Computed values

Task: estimate the r²SCAN result for chalcopyrite BeSiN2 in I-42d (at 300 K).
Answer: cubic anharmonicity of the forces at classical thermal amplitudes as a percentage of the harmonic term 11, percentage contribution of four-phonon processes to the scattering of heat-carrying phonons 2 and coherence contribution to lattice thermal conductivity in percent 0.00

Q: What does r²SCAN give for VFe₆Si₅ in No. 71?
A: The principal component of the electric field gradient at the vanadium site is -0.47 ×10²¹ V/m², the electric field gradient asymmetry η at the vanadium nucleus is 0.47, the absolute value of eQV_zz/h at the vanadium nucleus is 0.592 MHz and the highest zero-field quadrupole resonance frequency of the V nuclei is 0.124 MHz.

Task: estimate the r²SCAN result for a neutral oxygen vacancy defect (VO) in Ba₄HfTi₃O₁₂ in No. 107 (O-rich growth, Wyckoff site 4b at x = 0, y = 0.5, z = 0.02) (remark: Another defect let the crystal relax to a form that is 4 meV per atom lower, so the crystal is unstable at 0 K, and these numbers are for the undistorted form).
Answer: formation energy before relaxation 6.48 eV and change in net magnetic moment 0.0 μB

Q: What does r²SCAN give for V2AlB6 in P6/mmm?
A: The bulk modulus K is 237 GPa.

When TiRhAs (Pnma) is measured, the volume is 14.88 Å³/atom (diffraction).
Task: estimate the GGA-PBEsol result for TiRhAs in No. 216.
Answer: volume per atom 16.5 Å^3/atom

Q: What does r2SCAN+U give for Ba2BiFeO6 in Fm-3m (at 300 K)?
A: The 50% thermal conductivity accumulation frequency at 100 nm grain size is 103 1/cm and the 90% thermal conductivity accumulation frequency at 100 nm grain size is 293 1/cm.

Task: estimate the r2SCAN+rVV10 result for Sr₂ZnSbP in No. 11.
Answer: ΔE_hull 9 meV atom⁻¹, crystal binding energy relative to isolated atoms 3.44 eV atom⁻¹, mass density 4.40 g/cc and E_form (SOC) -1.059 eV atom⁻¹

Task: estimate the OFR2 result for MoSi₂C₃ in No. 156.
Answer: volume per atom 11.2 Å^3/atom

Task: estimate the MS0 result for Zr3IrCoNiAl3 in P-6 (+1.2% biaxial strain in the (0001) plane).
Answer: electronic DOS in a window of about ±0.2 eV centered on the Fermi energy 0.498 states/eV per atom

Task: estimate the HSE06 result for a niobium vacancy defect (VNb) in GaNbO₄ in No. 12 (remark: further charges may be stable).
Answer: (2-/5-) defect level above the top of the valence band 3.62 eV and (2-/5-) defect level below the bottom of the conduction band 1.50 eV

Q: What does r²SCAN give for rock salt ScS (under uniaxial strain of -2.25% in the [001] direction)?
A: The electronic DOS in a window of about ±0.2 eV centered on the Fermi energy is 0.500 states/eV per atom, the mean Fermi velocity ⟨vF⟩ is 7.592 10⁵ m/s, the strain energy per atom is 7.984 meV atom⁻¹ and the uniaxial tensile stress (negative in compression) is -6.606 GPa.

Q: What does r2SCAN+rVV10 give for SnSbTe₃ in No. 11?
A: The density of states at the Fermi energy is 0.47 per eV per atom.

Task: estimate the r²SCAN result for CaIrAsO6 in P-31c.
Answer: Néel transition temperature 70 K, mean-field critical temperature 134 K, Curie-Weiss temperature θCW 132 K and magnon bandwidth 52 meV

As measured, FeWO4 (P2/c) has a formation enthalpy of -1155 kJ/mol, or -1.9951 eV/atom (298 K).
Task: estimate the r2SCAN+U result for ferberite (FeWO4) in P2/c.
Answer: ΔHf -2.04 eV atom⁻¹

Task: estimate the r²SCAN result for La₂Nb₂N₅ in No. 12.
Answer: principal component of the electric field gradient at the lanthanum site 18.8 ×10²¹ V/m², electric field gradient asymmetry η at the lanthanum nucleus 0.38, absolute value of eQV_zz/h at the lanthanum nucleus 93.7 MHz, highest zero-field quadrupole resonance frequency of the La nuclei 19.8 MHz, principal component of the electric field gradient at the niobium site 12.9 ×10²¹ V/m² and electric field gradient asymmetry η at the niobium nucleus 0.36

Task: estimate the r²SCAN result for MgSn in R-3m.
Answer: CIELAB lightness L* 84, CIELAB a* 6, b* coordinate in CIELAB colour space -7 and CIELAB chroma C* 9

Task: estimate the r²SCAN result for NaAlP in No. 12.
Answer: calculated energy gap 0.70 eV

Q: What does r2SCAN+rVV10 shifted to the HSE06 gap give for C8H14ClGaN6S2 in P-1?
A: The refractive index at 589 nm at 39° to the c axis is 1.67, the refractive index n at 26° from [010] (λ = 589 nm) is 2.07 and the principal refractive index at 589 nm (40° from a) is 2.95.

Task: estimate the LDA result for TaNb₃ in No. 129.
Answer: electronic DOS in a window of about ±0.2 eV centered on the Fermi energy 1.437 states/eV per atom

Q: What does r2SCAN+rVV10 shifted to the HSE06 gap give for Ac₂NpN₂Te₂ in No. 12?
A: The refractive index n (λ → ∞) is 3.02, the ion-clamped dielectric constant is 9.10, the index of refraction at 589 nm is 2.54, the optical anisotropy Δn in the long-wavelength limit is 0.746, the birefringence Δn at 589 nm is 1.080 and the energy at which direct absorption first reaches 1 per micrometre is 0.97 eV.

Q: What does r2SCAN with spin–orbit coupling give for electrons as charge carriers in MgAlBO₄ in No. 62?
A: The thermoelectric power (TEP) at room temperature with doping of 1e+18 per cubic centimetre is -396 μV/K, the thermoelectric power (TEP) at room temperature with doping of 1e+19 per cubic centimetre is -206 μV/K and the thermoelectric power (TEP) at room temperature with doping of 1e+20 per cubic centimetre is -64 μV/K.

Q: What does a dielectric-dependent hybrid with spin–orbit coupling give for the interface of β-Ga₀.₇₅Al₁.₂₅O₃ with β-Al₀.₂₅In₀.₂₅Ga₁.₅O₃ grown on β-Ga₂O₃(010) (remark: this method failed a lab check: barrier for holes)?
A: The VBM of β-Ga0.75Al1.25O3 relative to β-Al0.25In0.25Ga1.5O3 is -0.054 eV.

Task: estimate the r²SCAN result for ZrTi₂Ir₂In₃ in No. 38.
Answer: Zr 4d PDOS per atom integrated over occupied states 3.1, EF-referenced center of mass of the occupied Zr 4d partial DOS -2.87 eV, Ti 3d PDOS per atom integrated over occupied states 2.8, EF-referenced center of mass of the occupied Ti 3d partial DOS -2.31 eV, Ir 5d PDOS per atom integrated over occupied states 7.9 and EF-referenced center of mass of the occupied Ir 5d partial DOS -3.42 eV

Q: What does r2SCAN+rVV10 give for amorphous Al₀.₄₇Si₀.₂₁Hf₀.₁₉Ti₀.₁₃O₁.₇₆₅ (remark: a learned potential made the glass)?
A: The 300 K min. thermal conductivity (Cahill-Pohl) is 1.2 W/m·K, the Cahill-Pohl lower limit to the thermal conductivity at high T is 1.4 W/m·K, the speed of sound (longitudinal) is 6.11 km s⁻¹ and the shear wave speed is 3.31 km s⁻¹.

Task: estimate the LC-ωPBE result for MgGeSb2 in I-42d.
Answer: calculated energy gap 5.06 eV

Q: What does r²SCAN give for SrAgZnSi₂(100) in No. 119 (6.4-Å-thick slab)?
A: The calculated energy gap is 0.00 eV.

Q: What does r2SCAN+rVV10 give for CrZr6I12 in R-3?
A: The principal component of the electric field gradient at the chromium site is 0.111 ×10²¹ V/m², the electric field gradient asymmetry η at the chromium nucleus is 0.00, the absolute value of eQV_zz/h at the chromium nucleus is 0.404 MHz, the highest zero-field quadrupole resonance frequency of the Cr nuclei is 0.202 MHz, the principal component of the electric field gradient at the zirconium site is -3.26 ×10²¹ V/m² and the electric field gradient asymmetry η at the zirconium nucleus is 0.88.

Task: estimate the r²SCAN result for Mg₄ZnSe₅ in No. 36.
Answer: mass density 3.62 g/cc, signed distance to the hull of all other phases (positive above) 7 meV atom⁻¹ and crystal binding energy relative to isolated atoms 3.44 eV atom⁻¹

Q: What does r2SCAN with HSE06 band edges give for substitutional nitrogen on the phosphorus site (NP) in 2-MnP₄ (site multiplicity 2, Wyckoff letter i, coordinates 0.4, 0.3, 0.96)?
A: The acceptor ionization energy (0/-) is 1.21 eV, the (0/-) defect level below the bottom of the conduction band is 0.33 eV, the (-/2-) defect level above the top of the valence band is 1.32 eV and the (-/2-) defect level below the bottom of the conduction band is 0.22 eV.

Task: estimate the dielectric-dependent PBE0 result for GaN covered by a-Ti₀.₇Nb₀.₃O₁.₅₆N₀.₃₉ (remark: a learned potential made the glass).
Answer: calculated electronic band gap of the insulating layer 3.604 eV

Q: What does HSE06+BSE give for Sc₂InGaO₆ in No. 164?
A: The 589 nm refractive index with excitonic contributions included is 2.137.

Task: estimate the r2SCAN+U result for CaMoSiO₅ in No. 15.
Answer: phonon cut-off frequency ν_max 1005 1/cm, zone-center wavenumber νLO of the highest longitudinal mode 994 1/cm, average phonon wavenumber 417 1/cm, ΘD from the first moment of the phonon DOS 800 K, largest frequency gap in the phonon band structure 113 1/cm and ZPVE 77.6 meV atom⁻¹